First-principles data

According to r²SCAN, sodium indium sulfide (NaInS2) (R-3m) has a cell parameter a of 3.820 angstrom, a cell length c of 19.86 angstrom, a crystallographic density Dx of 4.009 g/cm^3 and a mean distance to the closest neighbouring atom of 2.704 angstrom. Experimentally, it has a = 3.803, c = 19.89 Å (diffraction).
According to r²SCAN, Rh2CoAl (P4/mmm) has an imaginary part of the interband dielectric function at 0.5 eV of 30, an imaginary part of the interband dielectric function at 0.75 eV of 30, an imaginary part of the interband dielectric function at 1 eV of 34, an imaginary part of the interband dielectric function at 1.25 eV of 29, an imaginary part of the interband dielectric function at 1.5 eV of 25 and an imaginary part of the interband dielectric function at 2 eV of 23.
At the LDA (VWN) level, GeSiC2 (P-4m2) (+2% biaxial strain in the (001) plane) shows a calculated direct band gap of 1.757 eV.
At the r²SCAN+rVV10 level, lithium gold gallium telluride (LiAuGa2Te4) (I-4) shows a bulk elastic modulus of 43 GPa.
At the r²SCAN level, MgTaIr2 (Pmmm) shows a number of electrons in occupied 5d states per Ta atom of 3.9, a band center ε_5d − EF of occupied Ta states of -3.93 eV, a number of electrons in occupied 5d states per Ir atom of 8.1 and a band center ε_5d − EF of occupied Ir states of -3.45 eV.
At the r²SCAN with HSE06 band edges level, Mg incorporated on the Y sublattice in Y2S3 (yttrium sulfide) (Pnma) (site 4c at 0.01 0.25 0.19, in the growth that favours it most) shows a formation energy in the +1 charge state with the Fermi level at the valence band maximum of 0.93 eV, a formation energy in the 0 charge state with the Fermi level at the valence band maximum of 1.38 eV and a formation energy in the -1 charge state with the Fermi level at the valence band maximum of 1.83 eV.
According to r²SCAN+rVV10, Rb3SbCl6 (P21/c) has a centroid of the occupied Cl 3p PDOS (E_VBM = 0) of -2.07 eV.
According to r²SCAN + SOC, NiRh6Zn intermetallic (C2/m) has an orbital moment μL of Ni for b-axis magnetisation of 0.053 Bohr magnetons.
At the r²SCAN level, rubidium calcium niobium oxide (RbCa5Nb6O19) (Pmc2_1) shows a crystallographic density Dx of 4.63 g/cm^3, an energy above the convex hull of competing phases of 20 meV per atom, an E_coh of 6.42 eV/atom and a density of states at the Fermi energy of 0.15 per eV per atom.
According to r²SCAN, TiNiGe (Pnma) (+2% uniaxial strain along [010]) (remark: without LO-TO splitting) has a highest phonon wavenumber at q = 0 (without LO–TO splitting) of 306 cm-1.
At the r²SCAN level, Cr2Pd3Pt5 intermetallic (Pm) (remark: not the ground state) shows a formation energy of -0.2 eV/atom.
At the r²SCAN level, Sm(SO4)(OH) (samarium hydroxide sulfate) (P2_1/c) (at 300 K) shows a phononic part of the thermal conductivity of 2.4 W/m-K, a κ_lat without phonon-isotope scattering of 2.4 W/m-K, a κ_lat (grain size 100 nm) of 2.0 W/m-K, a thermal diffusivity of the lattice of 1.0 mm²/s and a CV/V of 2.33 MJ/(m³ K).